- Ta2Ni9Bi intermetallic (I4/mmm, tetragonal): r²SCAN cell volume per atom 12.6 Å³ per atom
- RbCr2Cl5 (Cmmm), transition: Néel: r²SCAN+U+rVV10 fit to orders, mean field Néel temperature in the mean-field approximation from a fit to the energies of magnetic configurations 227 K
- thiogallate-type cadmium thioaluminate: PBEsol frequency of the lowest Γ-point optical mode (negative values denote imaginary frequencies) 86.79 cm^-1, average lattice thermal conductivity at room temperature 6.654 W/m·K, phonon thermal conductivity κ_ph in the plane normal to c at room temperature 6.709 W/m·K, c-axis phonon thermal conductivity κ_ph at room temperature 6.544 W/m·K, mean phonon thermal conductivity κ_ph at room temperature, excluding phonon-isotope scattering 6.782 W/m·K
- Ca2ZnN2 (calcium zinc nitride) (I4/mmm, tetragonal), P = 16 GPa: PBE (remark: without LO-TO splitting) top zone-centre optical mode 721 cm^-1
- ThMgGa intermetallic (P-62m, hexagonal): r²SCAN (remark: the magnetic order is undecided) maximum on-site magnetic moment 0.12 μB, net magnetization 0.06 T, absolute DOS spin polarization at E_F 0.0 %, energetic preference for ferromagnetism over the lowest-lying alternative ordering 2 meV per magnetic atom
- copper selenate (P21/m, monoclinic): r²SCAN+rVV10 magnetic moment 0.00 μ_B/atom
- ordered Ba0.5Ca0.5MoO4 (C2/c, monoclinic): HSE06 cell volume per atom 18.9 Å³ per atom
- MnVN2 (manganese vanadium nitride) (C2/m, monoclinic): r²SCAN mass per unit volume 5.96 g/cc, energy above the convex hull of competing phases 107 meV atom⁻¹, cohesive energy (E_coh) 5.23 eV per atom, electronic density of states at the Fermi level N(E_F) 0.38 per eV per atom
- CeCo2P2 (I4/mmm): r²SCAN formation energy per atom -1.02 eV per atom
- Ca3Tb2Si3O12 (Ia-3d, cubic): r²SCAN (remark: 4f moments left out) magnetic moment 0.00 μ_B/atom
- GaAlNAs (Pmm2, orthorhombic): PBEsol cell volume per atom 16.0 Å³ per atom
- ordered Mg0.8Hg0.2O (R-3m, rhombohedral): r²SCAN mass per unit volume 5.86 g/cc, energy above the convex hull of competing phases 24 meV atom⁻¹, cohesive energy (E_coh) 4.59 eV per atom
- CsV2O5 (cesium vanadium oxide) (Pmmn, orthorhombic): r²SCAN magnetic moment 0.12 μ_B/atom
- K3CoO4 (potassium cobalt oxide) (I-42m, tetragonal): r²SCAN+U maximum on-site magnetic moment 2.35 μB, net magnetization 0.00 T, energetic preference for ferromagnetism over the lowest-lying alternative ordering -2 meV per magnetic atom
- CoCrSi2 (cobalt chromium silicide) (P21, monoclinic), (001) face, 13.6 Å thin film: PET-OMat-S (machine-learned potential) γ_surf 2.10 J/m2
- Li5RuRhSi3 (lithium ruthenium rhodium silicide) (I-4m2, tetragonal): PBE magnetic moment 0.00 μ_B/atom
- CaTl3 intermetallic (Pm-3m, cubic): PET-OMAD-S (machine-learned potential) incompressibility 37 GPa
- ZnCl2 (P42/nmc), sheet, 5 layers: vdW-DF-cx cleavage energy 0.26 J/m2
- K2CrTiN4 (potassium chromium titanium nitride) (I-4, tetragonal): PBE formation energy per atom -0.67 eV per atom
- NaBiSn2Te4 (sodium bismuth tin telluride) (P2/m, monoclinic): r²SCAN+rVV10 calculated E_g 0.00 eV
- LiLuHg6 intermetallic (P-6m2, hexagonal): r²SCAN cell volume per atom 22.1 Å³ per atom
- irarsite (IrAsS) (P213, cubic): PBE mass per unit volume 9.96 g/cc, energy above the convex hull of competing phases -134 meV atom⁻¹, cohesive energy (E_coh) 5.03 eV per atom; vs experiment: IrAsS (pyrite type, Pa-3): density = 10.23 g/cm³ (298 K, X-ray density)
- MnNi6CuH (F-43m): r²SCAN cell volume per atom 10.0 Å³ per atom
- zinc-blende ZnS (F-43m): Stillinger-Weber (force field) cell volume per atom 19.7 Å³ per atom; vs experiment: volume = 20.51 Å³/atom (diffraction)